CoNi7 in P4/mmm was studied in DFT-PBE, where its ρ_calc equals 8.95 g/cc, its energy relative to the most stable decomposition products equals 3 meV per atom, its E_coh equals 4.79 eV/atom and its DOS at the Fermi level equals 1.47 per eV per atom.

Within DFT (r2SCAN), NaBa4Sb3O12 in Im-3m is found to have a ρ_calc of 6.56 g/cc, an energy relative to the most stable decomposition products of -49 meV per atom and an E_coh of 4.92 eV/atom. As measured, it has a density of 6.65 g/cm³ (cubic).

BaSrI4 in Imma was studied in r²SCAN+rVV10, where its ρ_calc equals 3.90 g/cc, its energy relative to the most stable decomposition products equals 81 meV per atom and its E_coh equals 3.60 eV/atom.

Within r²SCAN+U, monoclinic Cs3NiO5Si in Cc is found to have a ρ_calc of 4.33 g/cc and an energy relative to the most stable decomposition products of 57 meV per atom.

orthorhombic ordered K0.5Na0.5NiF3 in Pmc21 was studied in DFT (r2SCAN), where its ρ_calc equals 4.00 g/cc, its energy relative to the most stable decomposition products equals 23 meV per atom and its E_coh equals 4.24 eV/atom.

Within DFT (r2SCAN), cubic BHfLuRu6 in F-43m is found to have a ρ_calc of 12.36 g/cc, an E_coh of 6.37 eV/atom and a DOS at the Fermi level of 1.41 per eV per atom.

Within DFT (r2SCAN), tetragonal AuLuPd2 in I4/mmm is found to have a ρ_calc of 14.03 g/cc, an energy relative to the most stable decomposition products of 28 meV per atom, an E_coh of 4.88 eV/atom and a DOS at the Fermi level of 0.23 per eV per atom.

Within DFT (r2SCAN), SbOBr in Pcca is found to have a ρ_calc of 5.12 g/cc, an energy relative to the most stable decomposition products of 36 meV per atom and an E_coh of 3.32 eV/atom.

Within DFT-PBE, orthorhombic BaCr2F7 in Imma is found to have a ρ_calc of 3.72 g/cc, an E_coh of 4.73 eV/atom and a DOS at the Fermi level of 0.28 per eV per atom.

Li5NiSb2 in P-4m2 was studied in DFT (r2SCAN), where its ρ_calc equals 4.41 g/cc, its energy relative to the most stable decomposition products equals 81 meV per atom, its E_coh equals 2.76 eV/atom and its DOS at the Fermi level equals 0.35 per eV per atom.

Within DFT-PBEsol, MoNiAl2 in Fm-3m is found to have a ρ_calc of 6.483 g/cc, a mean NN distance of 2.589 Å, a cell length a of 5.979 Å and an average distance from the Mo site to its 8 nearest neighbors of 2.589 Å.

RbScTe2 in R-3m was studied in DFT (r2SCAN), where its ρ_calc equals 4.67 g/cc, its energy relative to the most stable decomposition products equals -42 meV per atom and its E_coh equals 3.80 eV/atom.

KSrCO3F in P-6m2 was studied in DFT (r2SCAN), where its ρ_calc equals 3.032 g/cc, its mean NN distance equals 1.832 Å, its cell length a equals 5.252 Å, its c-axis length equals 4.716 Å and its average distance from the Sr site to its 2 nearest neighbors equals 2.358 Å. Measurements on it find a = 5.26, c = 4.696 Å (293 K, diffraction).

K2MgH4 in I4/mmm was studied in DFT (r2SCAN), where its ρ_calc equals 1.63 g/cc, its energy relative to the most stable decomposition products equals -6 meV per atom and its E_coh equals 2.17 eV/atom.

Within DFT (r2SCAN), rhombohedral F6HfMg in R-3 is found to have a ρ_calc of 4.40 g/cc, an energy relative to the most stable decomposition products of -11 meV per atom and an E_coh of 5.66 eV/atom.

Within DFT (r2SCAN), hexagonal AsPtY in P63mc is found to have a ρ_calc of 9.80 g/cc, an energy relative to the most stable decomposition products of 15 meV per atom, an E_coh of 5.59 eV/atom and a DOS at the Fermi level of 0.24 per eV per atom.

Within r²SCAN+rVV10, PbGe7Te8 in R3m is found to have a ρ_calc of 6.42 g/cc and an E_coh of 3.31 eV/atom.

Within DFT (LDA), NaSrBiF6 in P3 is found to have a ρ_calc of 6.19 g/cc.

Within r²SCAN+rVV10, rhombohedral Br6LaTl in R3 is found to have a ρ_calc of 4.89 g/cc, an energy relative to the most stable decomposition products of 78 meV per atom and an E_coh of 3.29 eV/atom.

CoRuBe2 in Fm-3m was studied in DFT (r2SCAN), where its ρ_calc equals 7.50 g/cc, its E_coh equals 4.83 eV/atom and its DOS at the Fermi level equals 0.69 per eV per atom.

orthorhombic O5TeW in Pmm2 was studied in DFT (r2SCAN), where its ρ_calc equals 6.35 g/cc and its E_coh equals 5.17 eV/atom.

RaAc2AgO5 in P4/mbm was studied in DFT (r2SCAN), where its ρ_calc equals 9.07 g/cc, its energy relative to the most stable decomposition products equals 51 meV per atom and its E_coh equals 5.48 eV/atom.

LiNiBeSi in F-43m was studied in DFT (r2SCAN), where its ρ_calc equals 4.23 g/cc, its E_coh equals 4.01 eV/atom and its DOS at the Fermi level equals 0.235 per eV per atom.

orthorhombic IrNaO3 in Cmcm was studied in DFT (r2SCAN), where its ρ_calc equals 7.84 g/cc, its E_coh equals 4.53 eV/atom and its DOS at the Fermi level equals 0.47 per eV per atom.

Within DFT-PBEsol, CeTaC2 in Pnma is found to have a ρ_calc of 10.28 g/cc and a DOS at the Fermi level of 0.57 per eV per atom.

Within r²SCAN+rVV10, orthorhombic NbO2F (niobium dioxide fluoride) in Pma2 is found to have a ρ_calc of 4.00 g/cc and an E_coh of 6.42 eV/atom. Measurements on NbO2F (cubic, Pm-3m) find a density of 4 g/cm³ (298 K).

Zr3RhO in Cmcm was studied in DFT (r2SCAN), where its ρ_calc equals 7.77 g/cc, its energy relative to the most stable decomposition products equals -8 meV per atom, its E_coh equals 6.62 eV/atom and its DOS at the Fermi level equals 0.46 per eV per atom.

hexagonal Ge3LaZr in P63/mmc was studied in DFT (r2SCAN), where its ρ_calc equals 6.67 g/cc, its energy relative to the most stable decomposition products equals 2 meV per atom, its E_coh equals 5.06 eV/atom and its DOS at the Fermi level equals 0.25 per eV per atom.

Er2Ir6B in Cm was studied in DFT-PBE, where its ρ_calc equals 17.01 g/cc, its energy relative to the most stable decomposition products equals 32 meV per atom and its DOS at the Fermi level equals 0.77 per eV per atom.

Within r²SCAN+rVV10, monoclinic CsF2Tl in P21/m is found to have a ρ_calc of 6.56 g/cc, an energy relative to the most stable decomposition products of 31 meV per atom and an E_coh of 3.60 eV/atom.

rhombohedral CsH3Si in R3m was studied in DFT (r2SCAN), where its ρ_calc equals 2.27 g/cc, its energy relative to the most stable decomposition products equals 67 meV per atom and its E_coh equals 2.66 eV/atom.

Within r²SCAN+D4, CuScS2 in P3m1 is found to have a ρ_calc of 4.00 g/cc and an energy relative to the most stable decomposition products of -30 meV per atom.